DFT results

Calculations on tetragonal rubidium sodium tin oxide (RbNa3SnO4) (I41/a, #88) with r²SCAN yield an average volume per atom of 17.0 Å³/atom. Experimentally, RbNa3SnO4 (I41/a) has a volume of 17.18 Å³/atom (diffraction).
Calculations on rhombohedral rubidium neodymium telluride (RbNdTe2) (R-3m, #166) with r²SCAN+rVV10 yield an elastic tensor component C11 of 56.8 GPa, an elastic tensor component C12 of 15.5 GPa, an elastic tensor component C13 of 19.6 GPa, an elastic tensor component C33 of 47.4 GPa, an elastic tensor component C44 of 21.5 GPa and an elastic tensor component C14 of 9.6 GPa.
Calculations on monoclinic Ga2Se2S (Cc, #9) (temp. 300 K) with r²SCAN yield a κph ∥ a of 3.8 W m-1 K-1, a LTC along the b-axis of 3.3 W m-1 K-1 and a lattice thermal conductivity along the c axis of 5.3 W m-1 K-1.
Calculations on orthorhombic aluminum tin sulfide (Al2Sn2S5) (Pna21, #33) with r²SCAN yield an elastic tensor component C44 of 25.0 GPa, an elastic tensor component C55 of 12.8 GPa and an elastic tensor component C66 of 10.6 GPa.